Computed values

Formula, Symmetry, Case, Theory, Calculated bandgap energy [eV], experiment
gamma-Mg2SiO4, -, -1.6% (001) biaxial strain, HSE06@PBE, 7.14, unstrained Mg2SiO4 (Pnma): optical gap 8.4 eV (optical absorption and reflectivity)
NaI, "Fm-3m, no. 225", at 0.5 gigapascals, HSE06@PBE, 4.74, NaI (Fm-3m) at ambient pressure: band gap 5.89 eV
ilmenite-type TaLiO3, -, -, HSE06, 6.08, TaLiO3 (R3c): band gap 4.7 eV
BeLiP, "P4/nmm, no. 129", -, HSE06, 1.75, -
2H-SnS2, P-3m1, -, optB86b-vdW, 1.20, "band gap 2.22 eV (CdI2 type, single crystal, 300 K, indirect, allowed transitions, optical absorption)"
AuLiK2S2, "Cccm, no. 66", -, HSE06, 3.29, -
BN, F-43m, +1% biaxial strain in the (001) plane, GGA-PBEsol, 4.02, "unstrained BN (zincblende, F-43m): band gap 6.4 eV (300 K)"
Na2SiO3, "Cmc2_1, no. 36", -, r2SCANh, 5.54, -
TaLaSr2O6, "P2_1/c, no. 14", -, HSE06, 5.34, -
zinc-blende ZnO, -, +2.25% (001) biaxial strain, HSE06, 2.29, "unstrained ZnO (zinc blende, F-43m): band gap 3.27 eV"
Be2C, Fm-3m, +1.6% biaxial strain in the (001) plane, GW (G0W0@PBE), 1.71, -
GeBi2Te4, R-3m, -, HSE06, 0.85, band gap 0.18 eV
rhombohedral BaTiO3, R3m, -, GW (G0W0@LDA), 3.85, "BaTiO3 (perovskite): band gap 3.2 eV (approximate, undoped)"
CsSrCl3, R-3, -, HSE06, 6.53, -
ThNa2P2, "P-3m1, no. 164", -, HSE06, 1.98, -
Sn2MgO3, "P2_1/m, no. 11", -, HSE06@PBE, 1.92, -